Q: What does r²SCAN give for orthorhombic Li2SiS3 (space group Imm2)?
A: The net magnetic moment μ is 0.00 Bohr magnetons per atom.

Q: What does r²SCAN with spin-orbit coupling give for Zn5SbTe3Br (space group P1)?
A: The r2SCAN spin splitting at the conduction band minimum is 0.000 meV, the α_R (CBM, r2SCAN) is 0.04 eV Å and the valley splitting energy at the top of the valence band with the r2SCAN meta-GGA is 0.000 meV.

Task: estimate the HSE06 result for B2O3 (space group I-42d).
Answer: cell volume per atom 21.4 Å3/atom
Measurements on B2O3 (P3121) find a volume of 9.05 Å³/atom (diffraction).

Q: What does r²SCAN+rVV10 give for K3SrB5O10 (space group P-1)?
A: The net magnetic moment μ is 0.00 Bohr magnetons per atom.

Q: What does PBEsol give for tetragonal Ho2MgSi2 (space group P4/mbm)?
A: The Hubbard-I promotion energy of an f electron into empty conduction states is 5.2 eV.

Task: estimate the PBE result for Fe6SiP2 (space group P-6).
Answer: maximum local magnetic moment 2.17 μB, saturation magnetic polarisation J_s 1.18 T, modulus of the electron spin polarization P(E_F) 86 % and energy advantage of parallel spin alignment over the best alternative arrangement 53.7 meV per magnetic atom

Q: What does LDA give for a sheet of TiMo2VTe8 (space group Pm) (2 layers)?
A: The cleaving energy is 0.38 J m-2.

Task: estimate the r²SCAN result for hexagonal ScAlO3 (space group P63/mmc).
Answer: density 3.85 g cm⁻³, formation energy ΔE_cp relative to the most competing phases 23 meV/atom and cohesive energy per atom 6.79 eV atom⁻¹
In experiments on ScAlO3 (perovskite, Pnma), the density is 4.28 g/cm³.

Q: What does PBEsol on HSE06 bands + SOC give for tetragonal InBN2 (space group P-4m2) (+1% (001) biaxial strain)?
A: The directionally averaged electron mobility at 300 K is 689.5 cm2/V·s, the electron mobility at 300 K averaged over directions in the strained plane is 713.9 cm2/V·s, the μ_e,⊥(300 K) along the strain-plane normal is 640.8 cm2/V·s, the direction-averaged hole drift mobility at 300 K is 85.22 cm2/V·s, the mean mobility of holes parallel to the strained plane at 300 K is 87.84 cm2/V·s and the 300 K hole mobility in the direction normal to the strained plane is 79.97 cm2/V·s.

Q: What does PBEsol give for YNiPO (space group P4/nmm)?
A: The phonon contribution to the resistivity at T = 300 K along the best-conducting axis is 19.35 uOhm cm, the ratio of the largest to the smallest principal resistivity is 71.95 and the electrical resistivity of a square nanowire 8 nm wide at 300 K is 27.4 uOhm cm.

Task: estimate the r²SCAN+rVV10 result for tetragonal Ag2ZnCl4 (space group I-42m).
Answer: calculated bandgap energy 2.70 eV

Q: What does PBEsol, from the optical spectrum give for monoclinic Cs6CdC48 (space group P2/m) (wavelength: 633, thickness: 10)?
A: The ω_p,intra is 3.09 eV.

Q: What does PBE give for tetragonal LiBaTaSe4 (space group I-4)?
A: The calculated lowest direct bandgap is 1.52 eV.

Task: estimate the AM05 result for TiNiGe half-Heusler.
Answer: average electron effective mass 0.92 m_0

Task: estimate the HSE06 result for tetragonal BaSrIrH5 (space group P-4m2).
Answer: calculated lowest direct bandgap 1.12 eV

Q: What does r²SCAN give for orthorhombic Rb4LiGaO4 (space group I222)?
A: The net magnetic moment μ is 0.00 Bohr magnetons per atom.